1. Ba2LaRuO6 (space group R-3), +1% uniaxial strain along [11-20]: r2SCAN (remark: not the ground state; without LO-TO splitting) ω_max(Γ) 736 cm^-1
2. Bi2GeTe4 (space group R-3m, rhombohedral): LDA (remark: without LO-TO splitting) ω_max(Γ) 153 cm^-1 [experiment: highest zone-centre phonon 159.8 cm⁻¹ (single crystal, 4 K, Raman scattering)]
3. Na2InBiCl6 (space group R3): r2SCAN (remark: without LO-TO splitting) ω_max(Γ) 248 cm^-1
4. Co(H2PO4)2·2H2O (space group P21/c, monoclinic): r2SCAN+U+rVV10 (remark: without LO-TO splitting) ω_max(Γ) 3371 cm^-1
5. O29Sc6Si10 (space group P-1, triclinic): r2SCAN (remark: without LO-TO splitting) ω_max(Γ) 1204 cm^-1
6. ordered GaSbTe0.5S1.5Se (space group P1, triclinic): r2SCAN (remark: without LO-TO splitting) ω_max(Γ) 346 cm^-1
7. AuInPd4 (space group C2/m, monoclinic): PET-MAD-S 1.6 (machine-learned potential) (remark: without LO-TO splitting) ω_max(Γ) 189 cm^-1
8. Ba3O9Rh2 (space group R-3c, rhombohedral): r2SCAN (remark: without LO-TO splitting) ω_max(Γ) 714 cm^-1
9. SrCuRuO5 (space group C2/c): r2SCAN (remark: has imaginary modes; without LO-TO splitting) ω_max(Γ) 687 cm^-1
10. AlSc2In (space group Pmmm), on the lattice of MgSc2In: r2SCAN (remark: without LO-TO splitting) ω_max(Γ) 227 cm^-1
11. chromium silicon telluride (space group R-3, rhombohedral), uniaxially strained by +0.8% along [1-100]: r2SCAN+D3(BJ) (remark: without LO-TO splitting) ω_max(Γ) 517 cm^-1 [experiment: unstrained CrSiTe3 (R-3): highest zone-centre phonon 518.4 cm⁻¹ (single crystal, high-resolution Raman)]
12. NaSnH (space group P21/m): r2SCAN (remark: without LO-TO splitting) ω_max(Γ) 1463 cm^-1
13. NiRu2Sn3 (space group Cmmm, orthorhombic): HSE06 (remark: without LO-TO splitting) ω_max(Γ) 261 cm^-1
14. dicopper tin trisulfide (space group Cc, monoclinic): r2SCAN (remark: without LO-TO splitting) ω_max(Γ) 354 cm^-1
15. Sn4SiGe3 (space group P3m1): PBEsol (remark: without LO-TO splitting) ω_max(Γ) 354 cm^-1
16. YVO3 (space group Pnma): HSEsol (remark: without LO-TO splitting) ω_max(Γ) 716 cm^-1
17. magnesium hexafluorosilicate (space group R-3, rhombohedral): r2SCAN (remark: without LO-TO splitting) ω_max(Γ) 728 cm^-1
18. Ga2MgSc (space group P4/mmm, tetragonal): r2SCAN (remark: without LO-TO splitting) ω_max(Γ) 306 cm^-1
19. β-silver metavanadate (space group Cm, monoclinic): r2SCAN (remark: without LO-TO splitting) ω_max(Γ) 904 cm^-1 [experiment: highest zone-centre phonon 947 cm⁻¹ (powder, 295 K, Raman spectroscopy)]
20. Br6Pb2V (space group C2/m, monoclinic): rVV10 (remark: without LO-TO splitting) ω_max(Γ) 211 cm^-1
21. thallium cobalt trichloride (space group P63/mmc, hexagonal): r2SCAN+U (remark: without LO-TO splitting) ω_max(Γ) 283 cm^-1
22. CsInO2 (space group R-3m, rhombohedral): PBEsol (remark: without LO-TO splitting) ω_max(Γ) 447 cm^-1
23. ordered SnSSe0.5Te0.5 (space group P3m1, trigonal): rVV10 (remark: without LO-TO splitting) ω_max(Γ) 283 cm^-1
24. Hf2ZrFe4Ge4 (space group Immm): MACE-MPA-0 (machine-learned potential) (remark: without LO-TO splitting) ω_max(Γ) 267 cm^-1